Calculated properties

| formula | symmetry | system | measured | theory | calculated energy gap [eV] |
|---|---|---|---|---|---|
| Gd3ZrO | No. 115 | - | - | HSEsol | 0.0 |
| PdIn7V7O28(SO4) | No. 1 | - | - | r²SCANh | 2.2 |
| Zr3Ru2Cu | No. 65 | - | - | PBEsol | 0.0 |
| PbBi6O8(SO4)3 | No. 2 | - | - | HSE06 | 1.9 |
| GeSi2S6 | C2/c | - | - | HSE06 | 2.8 |
| Ca3InP3 | No. 62 | - | - | HSE06 | 1.7 |
| BiCuOTe | P4/nmm | - | band gap 0.4 eV (optical measurement) | PBEsol | 0.0 |
| C34H22N4O8 | P-1 | - | - | HSE06 | 3.5 |
| Sc2GeAs | No. 123 | - | - | r²SCAN | 0.0 |
| InAl5N4As2 | No. 146 | (0001) in-plane biaxial strain of +2.4%, no out-of-plane cell relaxation | - | LDA | 0.7 |
| NaTlBeI4 | No. 11 | - | - | r²SCAN+rVV10 | 3.4 |
| BeSc2SiN4 | No. 4 | - | - | HSE06 | 2.7 |
| Lu2Ni2Al | Immm | - | - | WC | 0.0 |
| BeHg3S4 | No. 121 | (001)-plane biaxial strain: +1% | - | HISS | 1.9 |
| Na3YbF7 | No. 8 | - | - | HSE06 | 0.1 |
| W3MoC2Si2 | No. 156 | - | - | MS0 | 0.0 |